Simulation summary

- OsNi2Si (Fm-3m), on the lattice of MnNi2Si: SevenNet-l3i5 (machine-learned potential) frequency of the lowest Γ-point optical mode (negative values denote imaginary frequencies) -33.78 cm^-1
- MoNbTi (P-3m1): r2SCAN meta-GGA density 7.85 g cm⁻³, energy above the convex hull of competing phases 0 meV/atom, atomization energy per atom 5.66 eV atom⁻¹, electronic DOS g(EF) 1.12 per eV per atom
- ordered Na1.5Li2.5SiO4 (I41): r²SCAN, of the electrons alone, at long wavelengths index of refraction (n) 1.569, birefringence Δn 0.005
- franklinite (zinc ferrite): r²SCAN+U ΔHf -1.71 eV atom⁻¹ [lab value: formation enthalpy -1179.1 kJ/mol (cubic, 298 K)]
- cubic boron arsenide (F-43m), +0.8% (111) biaxial strain: optB88-vdW orientationally averaged effective hole mass (harmonic average) 0.238 m₀, E_strain 1.868 meV/atom, mean in-plane stress (negative in compression) 2.631 GPa
- AgAlS2 (P3m1): r2SCAN meta-GGA volume per atom 18.4 Å3/atom [lab value: volume 18.14 Å³/atom (diffraction)]
- Mn2O5Sr2 (Pbam), double counting: following, kelvin: 600: PBEsol+DMFT at 600 K magnetic-ion contribution to the states at the poorer edge of that gap 63 %
- CoNi6Pd (P4/mmm): r2SCAN meta-GGA density 9.62 g cm⁻³, atomization energy per atom 4.55 eV atom⁻¹
- Na2NiP2 (Cmcm): r²SCAN+rVV10 low-frequency dielectric constant 19.8
- YbZn2 (Imma): DFT (PBEsol) electrical resistivity anisotropy ratio (max/min) 1.98, intrinsic (phonon-limited) resistivity along the easy transport direction at 300 K 16.12 μΩ-cm, resistivity of a square wire of width 8 nm at 300 K 25.6 μΩ-cm, Drude relaxation time at 300 K 13.9 fs, plasma frequency (PBEsol) 3.99 eV, electron-phonon resistivity at 77 K in the Ziman approximation 4.53 μΩ-cm
- CsNa2PS4 (Pmn21): r²SCAN+rVV10 compression modulus 21 GPa
- ORbTl (C2/m): r²SCAN+rVV10 density 6.83 g cm⁻³, atomization energy per atom 3.12 eV atom⁻¹
- Nb2In7C (R3m): r2SCAN meta-GGA ΔHf -0.20 eV atom⁻¹
- ordered InGa0.5Al0.5O3 (P-6m2): r2SCAN meta-GGA high-frequency dielectric constant ε∞ (r2SCAN) 3.85
- Li3Pd2Bi2 (R3m): DFT (PBEsol) total magnetic moment per atom 0.00 μB/atom
- Lu2NbRu2Os (P4/mmm): r2SCAN meta-GGA total magnetic moment per atom 0.00 μB/atom